Simulation summary

r2SCAN run on LaNi₂Ir₃ (space group P6/mmm) finished: elastic tensor component C11 = 327 GPa, elastic tensor component C12 = 174 GPa, elastic tensor component C13 = 141 GPa, elastic tensor component C33 = 364 GPa, elastic tensor component C44 = 97.0 GPa
r2SCAN run on Nb3CuAl3Si2 (space group P-62m) finished: unscreened plasma frequency = 3.14 eV, Fermi-surface rms average of vF = 3.31 ×10⁵ m/s, product of resistivity and mean free path = 17.2 ×10⁻¹⁶ Ω m², minimum unscreened plasma frequency = 2.80 eV, maximum Drude plasma frequency = 3.73 eV, ρ × λ (best axis) = 13.2 ×10⁻¹⁶ Ω m²
r2SCAN run on BaAg₄Sb₂ (space group P4₂/mnm) finished: enthalpy of formation = -0.4 eV atom⁻¹
r2SCAN run on CdHf(PO₄)₂ (space group C2/m) finished: V/N = 13 Å³ per atom
r2SCAN+U run on rhombohedral FeF3 (space group R-3c), at 600 K finished: lattice contribution to the thermal conductivity parallel to a = 2.9 W/(m·K), b-axis lattice thermal conductivity = 2.9 W/(m·K), κph ∥ c = 4.0 W/(m·K)
HSE06 run on SrAs₂P (space group C2/m) finished: density of states effective mass of holes calculated with the HSE06 hybrid functional = 0.34 m0, hole Fermi surface complexity factor (HSE06) = 2.1, HSE06 hole effective mass along the lightest direction = 0.09 m0, mh* in the heaviest direction (HSE06) = 1.61 m0, HSE06 minimum direct VB1–VB2 splitting near the VBM = 1.69 eV, assured hole complexity factor calculated with the HSE06 hybrid functional = 2.1
r2SCAN run on Y₆Ag₅Bi (space group Immm) finished: free-carrier plasma energy without interband screening = 2.65 eV, lowest unscreened intraband plasma energy over electric-field directions = 2.48 eV, lowest plasmon frequency = 11.29 eV, Q_LSP (−ε′/ε″) at 633 nm = 0.15, solar energy absorption of an opaque layer = 47 %, visible light transmission (VLT) through a 10 nm film = 37 %
r2SCAN run on Ti₃TaNi₂ (space group P4/mmm) finished: shear modulus G = 39.7 GPa, elastic modulus (E) = 110 GPa, Poisson ratio = 0.39, ρ_calc = 8.27 g/cc, hydrostatic bulk modulus = 162 GPa, elastic anisotropy index Aᵁ = 3.3
PET-OMAD-S (machine-learned potential) run on SnGeSi₄ (space group P3m1) finished: softest optical mode frequency at q = 0 (negative if unstable) = 34.25 cm^-1
r2SCAN run on Ti₅Mn₄Ir (space group P4/mmm) finished: V/N = 14 Å³ per atom
HSE06+BSE run on ScO2 (space group C2/m), +3% uniaxial strain along [100], other dimensions held finished: binding energy Eb of the lowest-energy direct exciton = 0.794 eV, excitation energy of the lowest-lying bright excitonic state = 4.476 eV, refractive index at λ = 589 nm from the Bethe–Salpeter equation = 2.172
r2SCAN run on InS (space group Pnnm) finished: r2SCAN phonon thermal conductivity in the a direction at 300 K from Boltzmann transport theory = 3.08 W/(m·K), κph(300 K) parallel to b from the Peierls–Boltzmann equation at the r²SCAN level = 6.49 W/(m·K), r2SCAN BTE lattice thermal conductivity along c at 300 K = 8.80 W/(m·K), phonon MFP at 50% of cumulative κL at 300 K from the Boltzmann transport equation with r2SCAN = 91.8 nm, mean κ_lat at 300 K with no phonon–isotope scattering (r2SCAN phonon BTE) = 6.14 W/(m·K), four-phonon (4ph) share of scattering among the phonons responsible for heat transport at 300 K from the Peierls–Boltzmann equation in r2SCAN = 6.3 %
PBEsol run on CdP₂ (space group Pna2₁), under biaxial strain of -1.2% in the (001) plane finished: V/N = 23 Å³ per atom; vs measured: unstrained CdP2 (Pna21): volume 23.07 Å³/atom (diffraction)
HSE06+D3 run on Te2Se, sheet finished: a = 4.037 Å, average nearest-neighbour interatomic distance = 2.862 Å, thickness between the outermost atoms = 3.411 Å
r2SCAN with HSE06 band edges run on Rh2O3(II)-type Al₂O₃, aluminum-site vacancy, growth conditions most conducive to defect formation finished: energy of formation for net charge +1 with the electron chemical potential at the VBM = 4.42 eV, energy of formation for net charge -2 with the electron chemical potential at the VBM = 9.26 eV, energy of formation for net charge -3 with the electron chemical potential at the VBM = 12.55 eV
r2SCAN+rVV10 with dielectric-dependent hybrid r2SCAN band edges run on copper indium sulfide (110) covered by aluminum phosphide (110) (remark: this method missed its lab check) finished: ΔEc (AlP relative to CuInS₂) = 0.76 eV
r2SCAN with HSE06 band edges run on ErCuS₂ (space group Pnma), sulfur-site vacancy, Wyckoff position 4c at (0.3, 0.25, 0.26), growth conditions giving the defect its lowest formation energy (remark: further charges may be stable) finished: defect formation energy at mid-gap = 3.30 eV
HSE06 run on MnAu₅ (space group Cmmm) finished: softest optical mode frequency at q = 0 (negative if unstable) = 62.64 cm^-1
HSE06 run on Te₀.₃₃₃₃O₀.₆₆₆₇ glass, titanium replacing tellurium (remark: this method missed its lab check; a learned potential made the glass) finished: σ of the vertical level E − EV over sites, q = -1 → 0 = 0.16 eV
r2SCAN run on Ca2AgTeO6 (space group P1) finished: 2p-projected electron count per O site in the occupied bands = 5.1, occupied O 2p band centre relative to the VBM = -2.55 eV
r2SCAN+rVV10 run on titanium trialuminide (001) on SrGa₄O₇ (110), lattice match 2 (remark: this method failed a lab check: work of separation) finished: work of separation W_sep = 2.21 J/m²
RPBE run on Nb₆Sn₅ (space group Immm) (remark: −2.73 eV on another face) finished: RPBE adsorption energy difference ΔE_H − ΔE_OOH = -3.96 eV
r2SCAN+U+rVV10 run on RbCdMnBr5 (space group C2/c) finished: mean Bader charge on rubidium atoms = 0.86 e, mean Bader charge on cadmium atoms = 1.10 e, mean Bader charge on manganese atoms = 1.31 e, mean Bader charge on bromine atoms = -0.66 e
r2SCAN+rVV10 run on C12H6N4O2S2 (space group P21/c) finished: electron effective mass along a = 2.4 m0, electron m* (∥ b) = 7.7 m0
r2SCAN with HSE06 band edges run on Pt₃Zn/silicon (110) interface (remark: this method failed its lab check) finished: ΦBn = 0.79 eV, ΦBp = 0.33 eV
PBEsol run on RuCuZn₂ (space group Fm3̄m) finished: bulk modulus B0 = 175 GPa
r2SCAN + spin-orbit coupling run on GeF₂ (space group P2₁2₁2₁), conduction electrons finished: thermoelectric power (TEP) at 600 K with doping of 1e+18 per cubic centimetre = -661 uV/K, thermoelectric power (TEP) at 600 K with doping of 1e+19 per cubic centimetre = -463 uV/K, thermoelectric power (TEP) at 600 K with doping of 1e+20 per cubic centimetre = -272 uV/K, thermoelectric power (TEP) at 600 K with doping of 1e+21 per cubic centimetre = -126 uV/K
HSE06 run on Ge₂Bi₃SbTe₈ (space group Cm) finished: theoretical VBM–CBM gap = 0.6 eV
r2SCAN run on LaRuSi₂ (space group P2₁/m) finished: enthalpy of formation = -0.9 eV atom⁻¹
r2SCAN+rVV10 run on vanadium nitride (100) on tellurium (101̄0) finished: shortest nearest-neighbor distance across the interface = 2.67 Å, dipole potential step across the interface = -0.80 eV
r2SCAN+rVV10 run on ruthenium dioxide (110) on LaPb₃ (100) finished: work of separation W_sep = 2.95 J/m², shortest nearest-neighbor distance across the interface = 2.19 Å, V_CPD = 2.16 eV
r2SCAN run on Cr₃Ge₀.₇₅Ir₀.₂₅ (space group Pm3̄n), statistically disordered mixed crystal finished: enthalpy of formation = 0.0 eV atom⁻¹